compound, symmetry, case, measured, theory, remark, result
orthorhombic Ag₃RuCl₈, "C222, orthorhombic", -, -, r2SCAN+rVV10, -, magnetisation μ_0M 0.091 T; Fermi-level spin polarization -60 %
La3Zn3Ge2, Cmcm, -, -, r2SCAN, -, average interband dielectric loss factor ε″ over the 800–2500 nm band 25
YScO3, P63cm, interstitial Sc, -, HSE06, further charges may be stable, ε(3+/2+) − E_v 3.74 eV; E_c − ε(3+/2+) 1.14 eV; ε(2+/1+) − E_v 4.37 eV
CaMg2Rh2, P4/mbm, -, -, r2SCAN, -, interband ε_2 at 3 eV 11; interband ε_2 at 5 eV 4.3
C11H14N2O2, C2/c, -, -, r2SCAN+rVV10, -, C44 11.9 GPa; C55 6.1 GPa; C66 8.8 GPa; C15 -0.7 GPa; C25 -0.8 GPa; C35 -2.0 GPa
C4H4Cl4O3, P21/c, -, -, r2SCAN+rVV10, -, calculated E_g^dir 4.88 eV
hexagonal ZrIr₃B₂, "P6/mmm, hexagonal", -, -, r2SCAN, -, real part of the dielectric function at 633 nm 9.4; ε″(633 nm) 18
monoclinic TlLaBr₄, "C2/c, monoclinic", -, -, r2SCAN+rVV10, -, electron density-of-states effective mass 15 m_0; CB effective density of states at 300 K 1.5e+21 cm^-3; energy difference between the first and second conduction bands 0.00 eV; effective mass (holes) 3.9 m_0; effective hole mass for density of states calculations 7.0 m_0; valence-band effective DOS at 300 K 4.6e+20 cm^-3
Rb2SnI2Br4, I4/mmm, -, -, r2SCAN+rVV10, -, ΔE_f -1.26 eV/atom
tetragonal Y₄Sn₂N, "I4/mmm, tetragonal", -, -, PBEsol, -, density of electronic states g(E) within roughly 0.2 eV on either side of the Fermi level 0.792 states/eV per atom; Hill shear modulus 38.42 GPa; Young's modulus (Voigt–Reuss–Hill average) 99.16 GPa; elastic stiffness constant C11 156.3 GPa; elastic stiffness constant C12 32.78 GPa; elastic stiffness constant C13 46.89 GPa
orthorhombic Ni₂IrPt₅, "Pbam, orthorhombic", -, -, r2SCAN, -, volume 14.1 Å^3/atom
rhombohedral Sc₂(SeO₃)₃·3H₂O, "R3c, rhombohedral", -, -, r2SCAN, -, electric field gradient V_zz at Se -34.8 ×10²¹ V/m²; Se-site field-gradient asymmetry parameter 0.03
monoclinic PuO(AsO₄), "C2/c, monoclinic", -, -, r2SCAN, -, C46 3.0 GPa
gupeiite (Fe₃Si), -, -, volume 11.34 Å³/atom (diffraction), OFR2, -, volume 10.6 Å^3/atom
rhombohedral Mg₇Mn(O₂)₈, "R-3, rhombohedral", -, -, r2SCAN, -, ΔE_f -1.77 eV/atom
tetragonal Fe₅Al, "P4/mmm, tetragonal", -, -, r2SCAN, -, theoretical density 7.05 g cm⁻³